Calculated properties

PBEsol predicts that rhombohedral BAlN2 (R3m, #160) has an elastic stiffness constant C33 of 673.4 GPa, an elastic stiffness constant C44 of 120.4 GPa, a Poisson's ratio νH in the Hill approximation of 0.264, an empirical Vickers hardness estimate of 21.37 GPa, a polycrystalline longitudinal sound velocity of 11.51 km/s and a S-wave velocity of the polycrystalline material of 6.517 km/s.

PBEsol gives tetragonal Zr2VCN2 (I4mm, #107) (remark: doubtful) an enthalpy of formation of -1.25 eV/atom.

r2SCAN gives NaLiFe2Cl6 (Pmn21) a maximum local magnetic moment of 3.49 μ_B, a saturation magnetization of 0.00 T and an energy by which FM order is favored over the best competing order of -28 meV per magnetic atom.

PBEsol gives TiSiC2 (P3m1) (+2.25% uniaxial strain along [11-20], other dimensions held) an electron effective mass m* of 0.27 m_e.

r²SCAN+rVV10 gives Li2CN2 (Pnnm) a total magnetic moment per atom of 0.00 μ_B/atom.

PBEsol predicts that rock-salt SrS (Fm-3m, #225) has a bulk modulus K of 53 GPa. Measurements on SrS (Fm-3m) find a bulk modulus of 58 GPa (powder).

r2SCAN gives tetragonal NaRu2As2 (I4/mmm, #139) a computed VBM–CBM gap of 0.00 eV.

r2SCAN gives trigonal Ba2IrGa (P-3m1, #164) an atomic volume of 31.7 Å3/atom.

optB88-vdW gives cubic CuMgPdSn (F-43m, #216) an atomic volume of 16.9 Å3/atom.

PBE predicts that A15 Mo3Ge (Pm-3n) has an atomic volume of 15.2 Å3/atom.

PBEsol predicts that zinc-blende GaP (F-43m) has an atomic volume of 20.1 Å3/atom. When it is measured, the volume is 20.24 Å³/atom (diffraction).

r2SCAN predicts that monoclinic PdPS (C2/c, #15) has a total magnetic moment per atom of 0.00 μ_B/atom.